First-principles data

## monoclinic SrSiO₃(111̄)/monoclinic As₂Se₃(010) stack
r2SCAN+rVV10 results
work of separation (WoS): 0.28 J m-2
shortest distance across the interface: 2.07 angstrom
interfacial dipole energy: -0.29 eV

## ulexite (NaCaB₅O₆(OH)₆·5H₂O)
LAK results
average volume per atom: 8.4 Å3/atom
experimental value: volume 8.61 Å³/atom (diffraction)

## Nb8In (I4/mmm)
PET-OMAD-S (machine-learned potential) results
average volume per atom: 18.0 Å3/atom

## Ta₂NbRh (No. 123)
r2SCAN meta-GGA results
Ta-site V_zz: 3.70 ×10²¹ V/m²
η_Q(Ta): 0.00
Ta quadrupolar coupling constant C_Q (absolute value): 284 MHz
highest ν_NQR(Ta): 60.8 MHz
Nb-site V_zz: 9.39 ×10²¹ V/m²
η_Q(Nb): 0.00

## AlGaTe2 (Cm), +1.5% biaxial strain in the (001) plane
HSE06+D3 results
calculated electronic band gap: 1.26 eV

## In₅Sb (No. 38)
r2SCAN meta-GGA results
E_form: 0.00 eV/atom

## La₆P₃SeS₂ (No. 12)
r2SCAN+rVV10 results
ρ × λ (worst axis): 21.2 ×10⁻¹⁶ Ω m²

## TlCu(BF4)2 (R-3)
r2SCAN meta-GGA results
hull distance: 51 meV per atom
cohesive energy per atom: 4.72 eV/atom
calculated density: 4.53 g/cm³
energy of formation including the spin-orbit interaction: -2.585 eV/atom

## monolayer WSi2N4 on TiSe2
r2SCAN+rVV10 with HSE06 band edges results
remark: this method failed a lab check: a barrier's change between two contacts, against spectra
φ_Bn: 2.29 eV
φ_Bp: 0.399 eV

## AuTi₅N₄ (No. 166)
r2SCAN meta-GGA results
bulk elastic modulus: 239 GPa

## Au₃Al (No. 71)
r2SCAN meta-GGA results
remark: metallic, and in good metals electrons carry most of the heat
ratio of bulk to shear moduli (K/G): 4.84
longitudinal sound velocity v_L: 3.36 km/s
shear-wave speed c_s: 1.35 km/s
average elastic wave velocity v_m: 1.53 km/s
Debye characteristic temperature: 178 K
κ_ph,min: 0.51 W m-1 K-1

## In₂SiTe (No. 122), T = 600 K
r2SCAN+rVV10 results
phononic part of the thermal conductivity for heat flow along the crystallographic a axis: 2.7 W m-1 K-1
lattice thermal conductivity κ_l in the b direction: 2.7 W m-1 K-1
c-axis lattice thermal conductivity: 2.3 W m-1 K-1

## InAlO₃ (No. 161)
r2SCAN+rVV10 results
net magnetic moment μ: 0.00 μB per atom

## La₂TiVS₆ (No. 14)
r2SCAN meta-GGA results
ratio of bulk to shear moduli (K/G): 2.01
longitudinal sound velocity v_L: 5.56 km/s
shear-wave speed c_s: 3.04 km/s
average elastic wave velocity v_m: 3.39 km/s
Debye characteristic temperature: 365 K
κ_ph,min: 0.85 W m-1 K-1

## CaNiVO(PO₄)₂ (No. 62)
HSE06 hybrid DFT results
electronic dielectric constant: 3.20
optical refractive index: 1.79
optical birefringence: 0.026
sub-gap reflectivity R: 0.080
α_el: 16.7 Å³ per formula unit

## In₈Ga₆AlMoF₃₂ (No. 10)
r2SCAN meta-GGA results
E_form: -2.58 eV/atom